Within DFT (r2SCAN), AgCl2O2Os (No. 38) is found to have a D_calc of 6.18 g cm⁻³, a cohesion energy of 4.03 eV/atom and a D(E_F) of 0.22 per eV per atom.
SiO2: α-quartz with 1 N, 2 Na and 2 H added, and 1 O removed, in charge state +1, structure e2c9d9 was studied in PBEsol, where its net change in energy since the start equals -2.58 eV.
LiO3RbTe (No. 146) was studied in DFT (PBE), where its D_calc equals 3.25 g cm⁻³, its energy relative to competing phases equals 50 meV per atom and its cohesion energy equals 3.88 eV/atom.
TaW2C2 (Cmcm) was studied in DFT (r2SCAN), where its formation enthalpy equals -0.06 eV/atom.
Within GLLB-SC, rock salt calcium sulphide ((001) biaxial strain, ε_∥ = +2.4%, ε_⊥ = 0) is found to have a computed E_gap of 4.74 eV. As measured, unstrained CaS (Fm-3m) has a band gap of 4.41 eV.
CaO2Zn (No. 166) was studied in DFT (r2SCAN), where its D_calc equals 4.94 g cm⁻³, its energy relative to competing phases equals 102 meV per atom and its cohesion energy equals 4.63 eV/atom.
Within DFT (r2SCAN), As2Be2Sr (No. 164) is found to have a high-frequency dielectric constant ε_∞ of 9.11.
AlBPSb (P3m1) was studied in PET-MAD-S 1.6 (machine-learned potential) (remark: doubtful), where its lattice thermal conductivity (κ_xx + κ_yy + κ_zz)/3 at 300 K equals 72.69 W/mK, its phonon thermal conductivity κ_ph in the plane normal to c at 300 K equals 84.70 W/mK, its lattice thermal conductivity κ_L along c at 300 K equals 48.68 W/mK and its lattice thermal conductivity (κ_xx + κ_yy + κ_zz)/3 at 300 K with one isotope per element equals 75.17 W/mK.
Within r2SCAN+U, Ni2O6RuSc (No. 146) is found to have a D_calc of 5.67 g cm⁻³ and an energy relative to competing phases of 2 meV per atom.
CuGe2ICl2 (P-3m1) was studied in r2SCAN+D4, where its net magnetization equals 0.00 μB per atom.
Within DFT (PBEsol), N2NaTa (No. 166) ((11-20) plane strained biaxially by -0.8%) (remark: doubtful) is found to have an electron band mass of 0.59 m₀.
A sheet of Ga2SeS was studied in PBE+D3(BJ) (remark: doubtful), where its IP equals 5.94 eV.
Within DFT (PBE), rock salt strontium selenide (No. 225) is found to have a volume per atom of 31.3 A^3/atom. Measurements on it find a volume of 30.23 Å³/atom (diffraction).
Within r2SCAN+rVV10, Fe2Ga2S5 (P63/mmc) is found to have a maximum local magnetic moment of 3.39 Bohr magnetons, a spontaneous magnetization of 0.00 T and a ferromagnetic stabilization energy relative to the lowest competing magnetic order of -95 meV per magnetic atom.
Cs2Hg3Sn2S8 (P-1) was studied in r2SCAN+rVV10, where its formation enthalpy equals -0.67 eV/atom.
CeN (Fm-3m) was studied in DFT (r2SCAN) (remark: the magnetic order is undecided), where its net magnetization equals 0.34 μB per atom.
zinc blende ZnSe (No. 216) (uniaxial [111] strain of +2%) was studied in DFT (r2SCAN), where its volume per atom equals 22.9 A^3/atom. As measured, unstrained ZnSe (F-43m) has a volume of 22.55 Å³/atom (diffraction).
Within r2SCAN+rVV10, CaO7Ta2Tl2 (No. 12) is found to have a formation enthalpy of -2.66 eV/atom.
Within r2SCAN+rVV10, Cd2PSbSr (No. 11) is found to have an electron band mass of 0.24 m₀.
Within DFT (r2SCAN), Ba2NbRhSe6 (No. 164) is found to have a formation enthalpy of -1.40 eV/atom.
cubic FeSbV was studied in DFT (r2SCAN), where its D_calc equals 7.56 g cm⁻³, its energy relative to competing phases equals 58 meV per atom, its cohesion energy equals 4.09 eV/atom and its D(E_F) equals 0.22 per eV per atom.
BeS2Zn (No. 156) was studied in DFT (PBEsol), where its directionally averaged long-wavelength refractive index equals 2.388 and its birefringence Δn (n_e − n_o) equals 0.065.
Within r2SCANh, Ba3Co2O6 (No. 139) is found to have an E_g (r2SCANh) of 2.04 eV and an offset of the lowest direct bandgap above the fundamental bandgap with the r2SCANh hybrid functional of 0.03 eV.
Within DFT (r2SCAN), sodium hydroxide (NaOH) (No. 31) (remark: without LO-TO splitting) is found to have a highest phonon wavenumber at q = 0 (without LO–TO splitting) of 3743 cm^-1.
CaSb2Zn2 (No. 164) was studied in DFT (PBEsol), where its volume per atom equals 24.8 A^3/atom. Experiment gives CaSb2Zn2 (P-3m1) a volume of 25.50 Å³/atom (diffraction).
Within DFT (r2SCAN), BiBrIKSr (No. 129) is found to have a minimum ħω_p over polarizations of 0.00 eV, a solar absorptance of a flat surface of 50 %, a quasi-static Q_LSPR (−ε_1/ε_2) at 1064 nm of 6.52, an optical reflectivity at a wavelength of 1064 nm of 68 % and a polarised reflectance contrast ΔR at 1064 nm of 77 points.
vanadium antimonate (VSbO4) (No. 11) was studied in r2SCAN+rVV10, where its net magnetization equals 0.00 μB per atom.
Within r2SCAN+rVV10, CCa2NNi2 (No. 123) is found to have a D_calc of 4.06 g cm⁻³, a cohesion energy of 4.84 eV/atom and a D(E_F) of 0.39 per eV per atom.
zinc-blende GaP (F-43m) (+2.4% biaxial strain in the (001) plane) was studied in PBE+D3(BJ), where its electron band mass equals 0.32 m₀. In experiments on unstrained GaP (zincblende, F-43m), the electron mass is 0.35 m_e (X minimum).
AgAl5Ca3 (No. 164) was studied in DFT (PBEsol), where its net magnetization equals 0.00 μB per atom.
Within hybrid DFT (HSE06), CaSb2Se2S2 (R-3m) is found to have a computed E_gap of 1.01 eV.
Within G₀W₀@r2SCAN, SbTeI (R3m) (start: r²SCAN) is found to have a smallest direct quasiparticle gap from G0W0 on top of r2SCAN of 1.30 eV and an energy of the minimum direct gap above E_g in r²SCAN-based G₀W₀ of 0.03 eV.